Task: estimate the PET-OMAD-S (machine-learned potential) result for ordered CdTe0.75S0.25 [Cm, no. 8].
Answer: αV/3 (300 K) 4.439 ×10⁻⁶ K⁻¹, thermodynamic Grüneisen parameter γth at 300 K 0.457, Cp at 300 K 48.34 J/(mol K) and entropy S at T = 298.15 K 91.06 J/(mol K)

Q: What does a learned potential, harmonic, on a structure that the potential relaxed and DFT didn't give for Ca4BiAsI2 [R-3m, no. 166]?
A: The ω_upper/ω_lower of the lowest phonon gap (MLIP, 1 if none) is 1, the zero-point energy from a machine-learned potential is 22.5 meV atom⁻¹ and the vibrational entropy at 298 K by a learned potential is 341.6 J/(mol K).

Task: estimate the PBEsol+DMFT at 600 K with a fixed double counting result for RbNi2Se2 [I4/mmm, no. 139] (double counting: fixed, kelvin: 600).
Answer: spectral weight on magnetic ions normalised to the total at the poorer edge of the DMFT energy gap, assigned 0 if there is no gap or a broad band sets it 0.0 % and electronic heat capacity coefficient by DMFT 29.0 mJ/(mol K²)

Task: estimate the PET-OMAD-S (machine-learned potential) result for O3-NaScO2 [R-3m, no. 166].
Answer: entropy S at T = 298.15 K 74.00 J/(mol K)

Task: estimate the DFT (PBEsol) result for ordered BeTe0.25S0.75 [P-43m, no. 215].
Answer: αV/3 (300 K) 6.863 ×10⁻⁶ K⁻¹, thermodynamic Grüneisen parameter γth at 300 K 0.877, Cp at 300 K 38.20 J/(mol K) and entropy S at T = 298.15 K 36.54 J/(mol K)

Q: What does PET-MAD, anharmonic (SCPH), at 300 K (on a structure that the potential relaxed and DFT didn't) give for Li3CuMo2O8 [R-3m] (temperature: 300)?
A: The volume at 300 K from SCPH with a machine-learned potential is 11.01 Å^3/atom and the S_vib (300 K, SCPH, MLIP) is 283 J/(mol K).

Task: estimate the DFT (PBE) result for antifluorite magnesium germanide (Mg2Ge) [Fm-3m, no. 225] (4.5 GPa).
Answer: lowest Γ-point phonon frequency excluding acoustic modes (imaginary reported as negative) 241.5 cm^-1, αV/3 (300 K) 11.75 ×10⁻⁶ K⁻¹, thermodynamic Grüneisen parameter γth at 300 K 1.296, Cp at 300 K 69.36 J/(mol K) and entropy S at T = 298.15 K 83.82 J/(mol K)
When Mg2Ge (Fm-3m) at ambient pressure is measured, the linear thermal expansion coefficient is 15 10⁻⁶/K (300 K, quoted from Chung et al.), the Grüneisen parameter is 1.46 (polycrystal, 295 K, macroscopic value from thermal expansion and calorimetry), the heat capacity is 16.62 cal/(mol K) (298 K) and the standard entropy is 20.67 cal/(mol K) (298 K).

Task: estimate the DFT (PBEsol) result for hcp Re [P63/mmc] (at 8 GPa).
Answer: entropy S at T = 298.15 K 35.47 J/(mol K)
Experiment gives Re (hcp, P63/mmc) at ambient pressure a standard entropy of 36.86 J/(mol K) (298.15 K).